Formula; Symmetry; Case; Method; Remark; Result; experiment
2D heterostructure phosphorene/SnSe; -; -; HSE06 with r2SCAN's spin-orbit shift; -; "theoretical bandgap of SnSe 1.51 eV; theoretical bandgap of phosphorene 1.55 eV"; -
Ca2Ag6AlGa3; P-6m2; -; DFT-HSE06; -; theoretical Eg 0.0 eV; -
non-crystalline Ge-Se-As-Te (25 at.% Se, 20 at.% As and 19 at.% Te, balance Ge); -; -; r2SCAN+rVV10; "a learned potential made the glass; this method failed its lab check; its conductivities tend to be low"; "thermal conductivity (Allen-Feldman, 300 K) 0.158 W/(m K); 300 K thermal diffusivity 0.116 mm²/s"; -
Ca3CdS4; P4/mmm; -; DFT-r2SCAN; -; theoretical direct band gap 2.36 eV; -
RaYbF5; C2/c; -; DFT-r2SCAN; -; "average atomic basin volume of radium from Bader analysis 26.4 Å³; average atomic basin volume of ytterbium from Bader analysis 11.6 Å³; average atomic basin volume of fluorine from Bader analysis 14.0 Å³"; -
FeCo2Pt3; Cmmm; neutral point defect V(Fe), μ_Fe at the Fe-rich limit; DFT-r2SCAN; -; formation energy E_f 1.8 eV; -
Cs2CuMnS4; Fddd; -; r2SCAN+rVV10; -; "Vzz at the S nucleus -6.86 ×10²¹ V/m²; S-site field-gradient asymmetry parameter 0.89; magnitude of e²qQ/h at the S site 11.5 MHz; highest zero-field quadrupole resonance frequency of the S nuclei 6.47 MHz"; -
Ca8AgAl2; Immm; -; DFT-r2SCAN; metallic, and in good metals electrons carry most of the heat; "bulk/shear modulus ratio 1.52; longitudinal elastic wave velocity (vl) 4.61 km s⁻¹; vt 2.73 km s⁻¹; vm 3.02 km s⁻¹; T_Debye 284 K; κL,min 0.56 W/(m K)"; -
CaAg2As2; I4/mmm; -; DFT-r2SCAN; -; "imaginary part of the interband dielectric function at 3 eV 8.6; imaginary part of the interband dielectric function at 5 eV 10"; -
Fe(IO3)3; P63; (10-10) surface, ending in O over O, I and O; DFT-r2SCAN; -; "height of occupied surface states above the valence-band maximum (VBM) 0.42 eV; mean in-plane tensile surface stress 0.1 N/m"; -
β-PtO2; -; (1 1 0) face, 15.9 Å thin film; DFT-r2SCAN; -; surface energy 1.5 J/m^2; -
Rb2Mg5As4; Cmcm; -; r2SCAN+rVV10; -; "energy above the convex hull 0.0 meV atom⁻¹; cohesive energy per atom 2.92 eV per atom; crystal density 3.57 g/cm3"; -
chalcostibite-type CuSbSe2; -; temp. 300 K; r2SCAN+rVV10; -; "lattice thermal conductivity along the a axis 1.6 W/(m K); b-direction phonon thermal conductivity kph 2.4 W/(m K); κ_lat (c axis) 1.0 W/(m K)"; thermal conductivity 2 W/(m K) (polycrystal, 295 K)
Ba2AgGa3Ge4; P-4m2; -; DFT-r2SCAN; -; theoretical Eg 0.0 eV; -
FePdAl2; P4/mmm; -; DFT-r2SCAN; -; bulk modulus K 148 GPa; -
C22H36N6NiO2S4; P-1; -; r2SCAN+rVV10; -; m*h,a 1.8 mₑ; -
Sc3Fe; Immm; -; DFT-r2SCAN; -; "Vzz at the Fe nucleus 2.55 ×10²¹ V/m²; Fe-site field-gradient asymmetry parameter 0.95"; -
YSc2HfAs4; P2/m; -; DFT-r2SCAN; -; "yttrium 4d density of states at the Fermi energy per eV per yttrium atom 0.24; scandium 3d density of states at the Fermi energy per eV per scandium atom 0.32; hafnium 5d density of states at the Fermi energy per eV per hafnium atom 0.48; arsenic 4s density of states at the Fermi energy per eV per arsenic atom 0.003; arsenic 4p density of states at the Fermi energy per eV per arsenic atom 0.073"; -
Sr3VO4N; P21/c; -; DFT-r2SCAN; -; theoretical Eg 3.1 eV; -
Mg4TeSe3; Pm-3m; (111) in-plane biaxial strain of +2%, no out-of-plane cell relaxation; DFT-r2SCAN; -; lowest zone-center optical phonon frequency (negative if imaginary) 57.90 1/cm; -
Sr2MnUO6; P21/c; at 300 K; r2SCAN+U; -; "median mean free path (MFP) of heat-conducting phonons 29 nm; median group velocity of heat-carrying phonons 2.6 km s⁻¹; median phonon lifetime (heat-carrying modes) 8.7 ps"; -
Sr2BiTaO6; Fm-3m; -; PET-OMat-S (machine-learned potential); -; lowest zone-center optical phonon frequency (negative if imaginary) -194.6 1/cm; -
YbIrO3; Cmcm; -; DFT-HSE06; -; theoretical direct band gap 1.87 eV; -
AgSnBi; F-43m; -; DFT-HSE06; -; lowest zone-center optical phonon frequency (negative if imaginary) 40.23 1/cm; -
Rh10SnPb; C2/m; -; DFT-HSE06; -; average volume per atom 15 Å^3/atom; -
a-Fe-B-Hf (18 at.% B and 16 at.% Hf, balance Fe); -; -; DFT-r2SCAN; a learned potential made the glass; volumetric mass density 9.21 g/cm3; -
ZrTe2I2; C2/m; -; r2SCAN+rVV10; -; theoretical SOC-corrected minimum direct gap 0.65 eV; -
NaSi2N3; Cmc21; -; DFT-HSE06; -; net spin moment 0.0 μB per atom; -
CoSbTe; Pmn21; -; DFT-r2SCAN; -; "electron–phonon coupling constant λ 0.07; partial λ of the lowest three phonon branches relative to λ_tot 18 %; superconducting Tc 0.00 K; anisotropic superconducting transition temperature 0.00 K; Sommerfeld constant γ including the electron-phonon factor (1 + λ) 1.4 mJ/(K² mol of formula units); N(EF) for both spins 0.19 per eV per atom"; -
Mg3Nb6O11; P-3m1; -; DFT-PBEsol; -; average volume per atom 12 Å^3/atom; volume 11.80 Å³/atom (diffraction)
chalcopyrite InAlAs2; I-42d; point defect As(i), at the defect's most favorable μ limit; r2SCAN+rVV10 with HSE06 band edges; further charges may be stable; "ΔEf(q = +3) with the Fermi energy at the VBM 2.32 eV; ΔEf(q = +2) with the Fermi energy at the VBM 2.50 eV; ΔEf(q = +1) with the Fermi energy at the VBM 2.42 eV; ΔEf(q = 0) with the Fermi energy at the VBM 3.16 eV; ΔEf(q = -1) with the Fermi energy at the VBM 4.21 eV"; -
Ba2Ga3Te6O16F5; P4/mbm; -; DFT-r2SCAN; -; "electron DOS mass mde 1.3 mₑ; conduction band effective density of states Nc at 300 K 3.6e+19 cm⁻³; ΔE to next CB 0.32 eV; effective mass of holes 4.4 mₑ; hole DOS mass mdh 12 mₑ; Nv at 300 K 1e+21 cm⁻³"; -